First-principles data

RbKI2O6 [Pm] was studied in vdW-DF3-opt2, where its mean atomic volume equals 17.6 Å^3/atom.
CaMn2P2 [I4/mmm] (+0.5% biaxial strain in the (001) plane) was studied in DFT-PBEsol, where its mean atomic volume equals 14.4 Å^3/atom.
orthorhombic Sc₂TiN₃ [Cmmm, no. 65] was studied in r2SCAN-L, where its mean atomic volume equals 10.7 Å^3/atom.
Within r2SCAN+rVV10, tetragonal ammonium dihydrogen phosphate is found to have a mean atomic volume of 8.4 Å^3/atom. Experimentally, NH6PO4 (P212121) has a volume of 8.85 Å³/atom (diffraction).
hexagonal calcium oxide [P6₃/mmc, no. 194] was studied in hybrid DFT (HSE06), where its mean atomic volume equals 13.9 Å^3/atom. In experiments on CaO (Fm-3m), the volume is 13.97 Å³/atom (293 K, diffraction).
Within DFT (r2SCAN), Sc2Ti2Sn2O [I4/mmm] is found to have a mean atomic volume of 18.6 Å^3/atom.
Within DFT (r2SCAN), NaGdTiO4 [Pbcm] is found to have a mean atomic volume of 12.6 Å^3/atom.
Within DFT (r2SCAN), tetragonal Zr₈V [I4/mmm, no. 139] (+3% (001) biaxial strain) is found to have a mean atomic volume of 22.6 Å^3/atom.
tetragonal ScNiPdAu [I4̄m2, no. 119] was studied in DFT (r2SCAN), where its mean atomic volume equals 15.4 Å^3/atom.
orthorhombic Sc₅Pd₂Al₄ [Pbam, no. 55] was studied in DFT (r2SCAN), where its mean atomic volume equals 18.9 Å^3/atom.
Within DFT (r2SCAN), Cu9Zn2Si2 [I-43m] is found to have a mean atomic volume of 12.0 Å^3/atom.
Within RPBE, orthorhombic perovskite NaOsO₃ is found to have a mean atomic volume of 11.4 Å^3/atom.
Within DFT-PBEsol, Mg3Zn2In [P4/mmm] is found to have a mean atomic volume of 19.1 Å^3/atom.
Within DFT (r2SCAN), cubic KNa₇ [Fm3̄m, no. 225] is found to have a mean atomic volume of 41.8 Å^3/atom.
hexagonal BaV₆O₁₁ [P6₃/mmc, no. 194] was studied in optB88-vdW, where its mean atomic volume equals 10.8 Å^3/atom.
orthorhombic H₄NiO₂I₂ [Pmna, no. 53] (P = 2.5 GPa) was studied in LDA+U, where its mean atomic volume equals 13.4 Å^3/atom.
Sr5Al2Sb6 [Pnma] was studied in r2SCAN+rVV10, where its mean atomic volume equals 32.4 Å^3/atom.
hexagonal YAgGe [P6̄2m, no. 189] was studied in DFT (r2SCAN), where its mean atomic volume equals 20.7 Å^3/atom.
Within DFT-PBEsol, tetragonal Pd₂CuSn [P4/mmm, no. 123] is found to have a mean atomic volume of 15.1 Å^3/atom.
Within DFT (r2SCAN), tetragonal RuPd₃Ge₂Si₂ [P4mm, no. 99] (+1.5% (001) biaxial strain) is found to have a mean atomic volume of 14.9 Å^3/atom.
Within DFT (LDA), rhombohedral IrPd [R3̄m, no. 166] is found to have a mean atomic volume of 14.0 Å^3/atom.
Within r2SCAN+rVV10, monoclinic C₁₆H₁₈ [C2/c, no. 15] is found to have a mean atomic volume of 8.3 Å^3/atom. Experimentally, it has a volume of 8.36 Å³/atom (123 K, diffraction).
zinc-blende ZnS (+0.8% (110) biaxial strain) was studied in DFT (r2SCAN), where its mean atomic volume equals 19.8 Å^3/atom. Measurements on unstrained ZnS (F-43m) find a volume of 19.84 Å³/atom (diffraction).
orthorhombic Mg₆Si₃Ge [Amm2, no. 38] was studied in PET-OMAD-S (machine-learned potential), where its mean atomic volume equals 19.1 Å^3/atom.
Within SevenNet-l3i5 (machine-learned potential), monoclinic RbKAuP [P2₁/m, no. 11] is found to have a mean atomic volume of 31.0 Å^3/atom.
Within DFT (r2SCAN), hexagonal Sc₂MnAl₃ [P6₃/mmc, no. 194] is found to have a mean atomic volume of 17.7 Å^3/atom.
Within DFT-PBEsol, D019 Ti3Sn [P63/mmc] is found to have a mean atomic volume of 17.3 Å^3/atom.
hexagonal Hf₃Co₂RhAl₃ [P6̄2m, no. 189] was studied in DFT (r2SCAN), where its mean atomic volume equals 15.9 Å^3/atom.
cubic Co₂MnIn [Fm3̄m, no. 225] was studied in PET-OMat-S (machine-learned potential), where its mean atomic volume equals 13.3 Å^3/atom.
Within AM05, tetragonal manganese sulfide [I4̄m2, no. 119] is found to have a mean atomic volume of 19.5 Å^3/atom. In experiments on MnS (F-43m), the volume is 21.95 Å³/atom (diffraction).
Within DFT (r2SCAN), LiMg2AlSe4 [I-4] is found to have a mean atomic volume of 24.6 Å^3/atom.
trigonal Cs₃P₂Cl₉ [P3̄m1, no. 164] was studied in r2SCAN+rVV10, where its mean atomic volume equals 28.7 Å^3/atom.